CrS (chromium(II) sulfide) (No. 194), +2.4% biaxial strain in the (0001) plane by DFT (PBEsol) -> lattice constant a 3.374 Å, lattice constant c 5.556 Å, density 5.095 g/cm³, mean distance to the nearest neighbour 2.393 Å, shortest distance from Cr to its first shell of neighbours 2.393 Å, longest distance from Cr to its first shell of neighbours 2.393 Å [expt.: unstrained CrS (P63/mmc): a = 3.469, c = 5.786 Å (polycrystal, 295 K, X-ray powder diffraction); unstrained CrS (hexagonal, P63/mmc): density = 4.85 g/cm³]
Au3Ni4 (No. 139), spins ferromagnetic by r2SCAN meta-GGA -> lattice constant a 2.784 Å, lattice constant c 24.55 Å, density 14.41 g/cm³, mean distance to the nearest neighbour 2.517 Å
Ru2VSi (No. 123), substitutional molybdenum on the vanadium site (Mo_V), 1 in 8 by r2SCAN meta-GGA (remark: doubtful) -> lattice constant a 4.174 Å, lattice constant c 2.974 Å, mean distance from the doped site to its 8 nearest neighbours 2.600 Å, change in volume per atom 0.939 %
ZnNiGeO4 (No. 63) by r2SCAN meta-GGA (remark: not the ground state) -> lattice constant a 5.589 Å, lattice constant b 8.759 Å, lattice constant c 6.145 Å
ZnHg2MgCd2S6 (No. 8) by r2SCAN meta-GGA -> lattice constant a 15.13 Å, lattice constant b 4.078 Å, lattice constant c 9.709 Å, density 5.220 g/cm³, mean distance to the nearest neighbour 2.454 Å, β of the conventional cell 105.3 °
CdI2-type MgI2 (P-3m1) by OFR2 -> lattice constant a 4.123 Å, lattice constant c 6.946 Å [expt.: a = 4.14 Å (CdI2 type)]
SnCu2MgS4 (No. 121), substitutional silver on the copper site (AgCu), 25% Ag by HSE06 hybrid DFT -> lattice constant a 5.599 Å, lattice constant c 11.04 Å, mean distance from the doped site to its 4 nearest neighbours 2.526 Å, change in volume per atom 3.503 %
RaCd2As2 (P-3m1) by r2SCAN meta-GGA -> lattice constant a 4.580 Å, lattice constant c 7.943 Å, density 6.912 g/cm³, mean distance to the nearest neighbour 2.895 Å
Al2Ga2InN5 (No. 160) by r2SCAN meta-GGA -> lattice constant a 3.208 Å, lattice constant c 39.69 Å, density 5.327 g/cm³, mean distance to the nearest neighbour 1.930 Å
CaZnOS (P63mc) by PBE0 -> lattice constant a 3.758 Å, lattice constant c 11.412 Å [expt.: a = 3.757 Å (hexagonal)]
ordered Be2Zr0.5Ti0.5 (No. 71), -0.5% biaxial strain in the (001) plane by r2SCAN meta-GGA -> lattice constant a 3.706 Å, lattice constant b 6.103 Å, lattice constant c 6.584 Å, density 3.906 g/cm³, mean distance to the nearest neighbour 2.311 Å, shortest distance from Ti to its first shell of neighbours 2.554 Å
IF5 (iodine pentafluoride) (No. 36), +3% biaxial strain in the (001) plane by HSE06+D3 -> lattice constant a 6.854 Å, lattice constant b 7.385 Å, lattice constant c 8.397 Å, density 3.468 g/cm³, mean distance to the nearest neighbour 1.863 Å, shortest distance from F to its first shell of neighbours 1.816 Å [expt.: unstrained IF5 (C2/c): density = 3.75 g/cm³ (273 K)]